Simulation summary

Compound  Symmetry  Case  Functional  Result  experimental value
ordered SrIn0.5Al1.5  Cm  -  DFT (r2SCAN)  bulk elastic modulus 46 GPa  -
CaMoN2  P63/mmc  -  DFT (PBEsol)  bulk elastic modulus 238 GPa  -
SrCl2·2H2O  C2/c  -  r2SCAN+rVV10  u_rms(Sr) along a at 298 K 0.199 Å; Sr rms displacement from equilibrium along b, ⟨u_b²⟩^(1/2), at 298 K 0.111 Å; root mean square atomic displacement (Sr, ∥ c, 298 K) 0.110 Å; u_rms(O) along a at 298 K 0.161 Å; O rms displacement from equilibrium along b, ⟨u_b²⟩^(1/2), at 298 K 0.132 Å; root mean square atomic displacement (O, ∥ c, 298 K) 0.154 Å  -
V  Im-3m  -  r2SCAN+D3  isotropic shear modulus 30.3 GPa; Young's modulus of a randomly oriented polycrystal 86.6 GPa; ν_iso 0.428; C11 292 GPa; C12 156 GPa; C13 156 GPa  shear modulus 46.9 GPa (293 K), Young's modulus 128 GPa (293 K), Poisson's ratio 0.365 (isotropic), C11 228 GPa (single crystal, 300 K), C12 118.7 GPa (cubic, single crystal, 300 K)
FeCrTe5  Pnnm  -  r2SCAN+rVV10  cohesion energy 3.20 eV/atom  -
MnIn(BF4)F2  C2  -  r2SCAN+U  stiffness coefficient c44 3.0 GPa; stiffness coefficient c55 6.4 GPa; stiffness coefficient c66 3.5 GPa; stiffness coefficient c15 3.9 GPa; stiffness coefficient c25 1.8 GPa; stiffness coefficient c35 9.1 GPa  -
vacancy-ordered double perovskite potassium hexachlorotitanate(IV)  -  -  r2SCAN+rVV10 shifted to the HSE06 gap  energy at which direct absorption first reaches 10 per micrometre 3.76 eV; absorption coefficient at 589 nm from direct transitions 0.00 per μm; photovoltaic efficiency limit of a 0.5 μm film from direct optical transitions 1.2 %  -
MgO (magnesium monoxide)  -  pair made of a Na-on-Mg substitution and a H interstitial defect (Na_Mg–H_i)  hybrid DFT (HSE06)  metastable (0/-1) level relative to the valence band maximum 6.20 eV; metastable (0/-1) level's depth below the conduction band minimum 0.34 eV; metastable (-1/-2) level relative to the valence band maximum 4.60 eV; metastable (-1/-2) level's depth below the conduction band minimum 1.94 eV  -
C4HBr2NO2  P21/c  -  r2SCAN+rVV10  formation enthalpy -0.3 eV/atom  -
BaSrLuBiO6  Pc  -  DD-r2SCANH with spin-orbit coupling  calculated band gap Eg 4.2 eV  -
ordered AlGe0.5Si0.5Te3  P-1  -  r2SCAN+rVV10  V/N 29 A^3/atom  -
Cs2ZrCl6  P-3m1  +1.5% uniaxial strain along [1-100]  HSE06+BSE  lowest direct exciton binding energy 2.016 eV; excitation energy of the lowest-lying bright excitonic state 3.580 eV; refractive index at 589 nm including excitonic effects 1.882  -